DFT-r2SCAN run on Hf4C2AsSe [P-6m2, no. 187], -2.25% biaxial strain parallel to (0001) finished: density of electronic states g(E) within roughly 0.2 eV on either side of the Fermi level = 0.274 states/eV per atom, strain energy per atom = 17.00 meV/atom, average in-plane stress (tensile positive) = -7.737 GPa
DFT-r2SCAN run on zircon-type LuVO4 finished: electron band mass = 1.18 m_0
DFT (LDA) run on SnSi4 [C2/c, no. 15], arsenic-for-silicon substitution (site 2 of 4), 1 out of 24 (remark: doubtful: it includes the strain energy of another functional's geometry) finished: energy of substitution = 0.14 eV
DFT-HSE06 run on Cd2HgSSe2(11-20) slab [P3m1, no. 156], 10.6 Å thick film finished: CBM depth below vacuum = 4.36 eV
DFT-r2SCAN run on HfZrO4 [Pc, no. 7], pair made of an aluminum-for-zirconium substitution and a strontium-for-hafnium substitution, ordered alloy (remark: the host may rearrange around Al_Zr–Sr_Hf(0); the host may rearrange around Al_Zr–Sr_Hf(-1)) finished: (0/1-) defect level above the top of the valence band = 0.61 eV
DFT-HSE06 run on URuAl5 [P4/mmm, no. 123] (remark: not the ground state) finished: theoretical bandgap energy = 0.00 eV
DFT-HSE06 run on Ta3CrAl2C2 [P3m1, no. 156], +2% biaxial strain parallel to (0001) finished: V/N = 13.7 Å3/atom
r2SCAN+rVV10 run on Nb3SBr7 [P3m1, no. 156], calculated at 300 K finished: κ_lat (a axis) = 5.6 W m⁻¹ K⁻¹, κ_ph ∥ b = 5.6 W m⁻¹ K⁻¹, c-axis phonon thermal conductivity k_ph = 1.3 W m⁻¹ K⁻¹
DFT-r2SCAN run on Mo3Ru [Pm-3n, no. 223] finished: unscreened Drude plasma energy = 5.07 eV, lowest plasmon energy ħω_pl = 11.26 eV, −ε′/ε″ (633 nm) = 0.31, absorptance averaged over the solar spectrum in the opaque limit = 28 %, VLT (10 nm film) = 11 %, average interband dielectric loss factor ε″ over the 800–2500 nm band = 86
DFT-r2SCAN run on Y3Mg5 [Cmmm, no. 65] finished: net spin moment = 0.00 μB/atom
HSE06 with spin–orbit coupling run on Ba2SrTi3O9 [Cmm2, no. 35], electrons in the conduction band finished: Seebeck coefficient S at room temperature and doping concentration 1e+18 cm⁻³ = -512 μV/K, Seebeck coefficient S at room temperature and doping concentration 1e+19 cm⁻³ = -317 μV/K, Seebeck coefficient S at room temperature and doping concentration 1e+20 cm⁻³ = -142 μV/K, Seebeck coefficient S at room temperature and doping concentration 1e+21 cm⁻³ = -33 μV/K
DFT-PBEsol run on La6SbBi5(0 1 0) slab [C2/m, no. 12], 20.8 Å thick film finished: density of electronic states g(E) within roughly 0.2 eV on either side of the Fermi level = 0.269 states/eV per atom
r2SCAN+U+rVV10 run on CoMoSeO6 [P2_12_12, no. 18] finished: electron band mass = 2.70 m_0
Boltzmann equation in r2SCAN+U run on delafossite CuAlO2 [R-3m, no. 166], temperature: 300 finished: average frequency-normalised phonon broadening at room temperature from r2SCAN+U Boltzmann transport calculations = 1.85 %, coherence fraction κ_C/κ_L at room temperature (r2SCAN+U, BTE) = 0.27 %
r2SCAN+rVV10 run on Fr5NbO4F2 [Amm2, no. 38] finished: energy above the convex hull = 31 meV/atom, theoretical density = 6.64 g/cc, formation energy per atom including spin-orbit coupling = -2.491 eV per atom
DFT-r2SCAN run on Zn4O3S [I-42m, no. 121] finished: total (electronic + ionic) dielectric constant = 9.8
r2SCAN+rVV10 run on Sb2O2(SO4) [P2_12_12, no. 18] finished: E_form = -1.48 eV per atom
DFT-r2SCAN run on rock salt ZnO [Fm-3m, no. 225], uniaxial strain ∥ [001]: +1% finished: theoretical bandgap energy = 1.51 eV; vs experiment: unstrained ZnO (P63mc): band gap 3.24 eV (powder, diffuse reflectance)
DFT-r2SCAN run on Hf3Mo2Ag [P4/mmm, no. 123] finished: reflection dip wavelength λ_dip = 560 nm, R at the reflectance dip = 40 %
derived from diffusion Monte Carlo on cohesion (with LDA's fixed nodes) and from the RPA on formation and cohesion (on r2SCAN's orbitals) run on SiP [C2/m] finished: cohesive energy missed by the RPA = 0.09 eV per atom
vdW-DF2 run on Pb3CdSnTe5(0 1 0) slab [Cm, no. 8], 4.5 Å thick film finished: theoretical bandgap energy = 1.07 eV
PBEsol+DMFT run on Y3PdIn2Al3 [P-62m, no. 189] finished: theoretical bandgap energy = 0.00 eV
DFT-r2SCAN run on GaAl2N3 [Cmc21] finished: B_0 = 206 GPa
r2SCAN with spin–orbit coupling run on HgCdOSe [Pca2_1, no. 29] (remark: The undoped crystal's own electrons and holes change the coefficient by 10 μV/K or more up to 10²⁰ per cm³ at 300 K, up to 10²¹ at 600 K and up to 10²¹ at 900 K, and the second set's often at heavier doping and lower temperature too. Those values, of which some even have their sign reversed, hang on the overlap, and on giving electrons and holes the same relaxation time. r2SCAN can close a real gap. HSE06 gives these bands a gap of 0.16 eV) finished: σ_c/τ (undoped, 300 K) = 2.2 ×10¹⁸ per Ω m s, σ_c/τ (undoped, 600 K) = 4.3 ×10¹⁸ per Ω m s, σ_c/τ (undoped, 900 K) = 6.8 ×10¹⁸ per Ω m s
PET-OMat-S (machine-learned potential) run on NbIrNi4 [F-43m, no. 216] finished: B_0 = 236 GPa
CHGNet 0.3.0 (machine-learned potential) run on Pt8NiPd [P4/m, no. 83] finished: wavenumber of the lowest-lying optical phonon at the Brillouin zone centre (negative if imaginary) = 54.59 1/cm
DFT-r2SCAN run on CoPdPt2 [P4/mmm, no. 123] finished: size of the spin moment per cobalt atom with spin-orbit interaction included = 2.24 μ_B, size of the spin moment per palladium atom with spin-orbit interaction included = 0.21 μ_B, size of the spin moment per platinum atom with spin-orbit interaction included = 0.35 μ_B, net spin moment with SOC = 2.99 μB per formula unit
DFT-r2SCAN run on MgGa2/Si (100) metal-semiconductor junction finished: interfacial energy = 0.83 J/m²
DFT-PBEsol run on Ti5MnIr6 [P2/m], (001) surface, 13.2 Å film (remark: not the ground state) finished: E_vac − E_F = 4.46 eV
DFT-r2SCAN run on Y2NiRh [P4/mmm, no. 123] finished: unscreened Drude plasma energy = 5.38 eV, smallest principal Drude plasma energy ħω_p = 4.96 eV, lowest plasmon energy ħω_pl = 10.72 eV, −ε′/ε″ (633 nm) = 0.45, absorptance averaged over the solar spectrum in the opaque limit = 41 %, VLT (10 nm film) = 43 %
r2SCAN+rVV10 run on Rb2NaTmCl6 [Fm-3m, no. 225] finished: stiffness coefficient c11 = 55.6 GPa, stiffness coefficient c12 = 10.5 GPa, stiffness coefficient c44 = 10.4 GPa
r2SCAN+rVV10 run on Rb2SbBrCl6 [P-1, no. 2] finished: magnitude of C_Q(Br) = 52.8 MHz, frequency of the uppermost Br NQR line = 27.5 MHz